DFT results

Compound & Space group & System & Method & Remark & Result & measured \\
\hline
HgCd2S3 & Imm2 & - & DFT-PBEsol & without LO-TO splitting & highest optical phonon frequency at Γ 291 cm-1 & - \\
KTaCl6 & F-43m & - & DFT-r2SCAN & - & formation energy from the elements -1.80 eV per atom & - \\
LiKTe & P4/nmm & at 4 GPa & DFT-PBEsol & - & lowest optical-branch frequency at the BZ center (negative for an imaginary mode) 71.49 cm-1; average lattice thermal conductivity at 300 K 5.131 W m⁻¹ K⁻¹; basal-plane (⊥ c) lattice thermal conductivity at T = 300 K 6.309 W m⁻¹ K⁻¹; lattice thermal conductivity parallel to c (300 K) 2.775 W m⁻¹ K⁻¹; average lattice thermal conductivity of the isotopically pure crystal at 300 K 5.425 W m⁻¹ K⁻¹ & - \\
VLi2O3 & C2/c & - & r2SCAN+U & - & mean atomic volume 10.0 Å^3/atom & - \\
CsAgCl2 & Cmce & - & DFT-r2SCAN & - & mass per unit volume 3.84 g/cm^3; energy relative to competing phases 29 meV/atom; cohesive energy (E_coh) 2.98 eV per atom & - \\
WTaGeSi3(010) & Amm2 & 6.9 Å film & DFT-PBEsol & - & work function Φ 4.37 eV & - \\
PdBaAs & P6_3/mmc & - & DFT-PBEsol & - & intrinsic (phonon-limited) resistivity along the easy transport direction at 300 K 28.01 μΩ-cm; electrical resistivity anisotropy ratio (max/min) 14.37; phonon-limited electrical resistivity at 77 K from the Ziman formula 8.33 μΩ-cm; phonon-limited TCR at 300 K 0.35 % per K; electron mean free time in the Drude model at 300 K 6.5 fs; unscreened plasma energy ħω_p calculated with the PBEsol functional 4.32 eV & - \\
ScCuPbS3 & Cmcm & - & DFT-r2SCAN & - & mean atomic volume 20.0 Å^3/atom & - \\
CuPtF6 & P-1 & - & r2SCAN+rVV10 & - & formation energy from the elements -1.68 eV per atom & - \\
Ga2BAs2Sb & I-4m2 & - & DFT-PBEsol & - & electronic DOS in a window of about ±0.2 eV centered on the Fermi energy 0.058 states/eV per atom; shear modulus (VRH average) 42.33 GPa; Hill-averaged Young's modulus 107.0 GPa; single-crystal elastic constant C11 130.7 GPa; single-crystal elastic constant C12 41.07 GPa; single-crystal elastic constant C13 52.42 GPa & - \\
Nb3ZrC4 & Pmmm & - & PET-MAD-S 1.6 (machine-learned potential) & without LO-TO splitting & highest optical phonon frequency at Γ 658 cm-1 & - \\
AlLiCs2As2 & Ibam & - & r2SCAN+rVV10 & - & formation energy from the elements -0.80 eV per atom & - \\
LuOCl & R-3m & - & DFT-HSE06 & - & theoretical minimum vertical gap between the valence and conduction bands 6.33 eV & - \\
GaAlN2 & R3m & - & DFT-PBEsol & - & lowest optical-branch frequency at the BZ center (negative for an imaginary mode) 175.4 cm-1; average lattice thermal conductivity at 300 K 143.2 W m⁻¹ K⁻¹; basal-plane (⊥ c) lattice thermal conductivity at T = 300 K 160.9 W m⁻¹ K⁻¹; lattice thermal conductivity parallel to c (300 K) 107.9 W m⁻¹ K⁻¹; average lattice thermal conductivity of the isotopically pure crystal at 300 K 155.1 W m⁻¹ K⁻¹ & - \\
Mo2Ti & P-3m1 & - & DFT-r2SCAN & - & lowest optical-branch frequency at the BZ center (negative for an imaginary mode) 184.0 cm-1; phonon contribution to the basal-plane electrical resistivity at 300 K 16.66 μΩ-cm; phonon-induced electrical resistivity in the c direction at 300 K 15.88 μΩ-cm; electron-phonon coupling constant λ 0.525; electron mean free path at 300 K 4.797 nm & - \\
cubic ZnIn2S4 & Fd-3m & - & G₀W₀@r2SCAN & - & minimum direct G0W0 band gap (r2SCAN starting point) 2.80 eV; lowest direct bandgap relative to the fundamental bandgap (one-shot GW from r2SCAN) 0.14 eV & ZnIn2S4 (hexagonal, P63mc): band gap 2.5 eV (powder, 300 K, UV-Vis diffuse reflectance) \\
Cu5Cs18O6Te6 & P1 & - & DFT-r2SCAN & - & theoretical Eg 0.28 eV & - \\
Al5GaP6 & Cm & - & DFT-HSE06 & - & theoretical widest band gap in the vicinity of the Fermi level 2.762 eV; theoretical E_LUMO − E_HOMO 2.762 eV & - \\
Bi3O4I & P4/mmm & - & r2SCAN+rVV10 & - & mean atomic volume 18.9 Å^3/atom & - \\
PdPtSbSn & P3m1 & - & PET-OMAD-S (machine-learned potential) & - & lowest optical-branch frequency at the BZ center (negative for an imaginary mode) 81.83 cm-1 & - \\
ZnO & F-43m & -1.2% biaxial strain in the (001) plane & PET-OMat-S+D3(BJ) (machine-learned potential) & - & lowest optical-branch frequency at the BZ center (negative for an imaginary mode) 377.2 cm-1; average lattice thermal conductivity at 300 K 54.38 W m⁻¹ K⁻¹; basal-plane (⊥ c) lattice thermal conductivity at T = 300 K 52.38 W m⁻¹ K⁻¹; lattice thermal conductivity parallel to c (300 K) 58.37 W m⁻¹ K⁻¹; average lattice thermal conductivity of the isotopically pure crystal at 300 K 60.91 W m⁻¹ K⁻¹ & unstrained ZnO (P63mc): thermal conductivity 54 W/(m K) (single crystal, along c, 300 K); unstrained ZnO (wurtzite, P63mc): thermal conductivity 60 W/(m K) (300 K), thermal conductivity 60 W/(m K) (in the basal plane) \\
NbLa2SiN5 & Cc & - & G0W0 with the Wannier-Mott model (from r2SCAN) & - & lowest direct exciton energy (G0W0+BSE) 1.43 eV & - \\
IrCo3Sr4O12 & P1 & - & r2SCAN+U & - & formation energy from the elements -1.98 eV per atom & - \\
Cu2La & P6/mmm & +1.6% uniaxial strain along [0001] & DFT-PBE & - & electronic DOS in a window of about ±0.2 eV centered on the Fermi energy 0.602 states/eV per atom; mean carrier speed at the Fermi energy 5.465 10⁵ m/s; strain energy per atom 0.941 meV/atom; axial stress under uniaxial loading (tensile positive) 0.834 GPa & - \\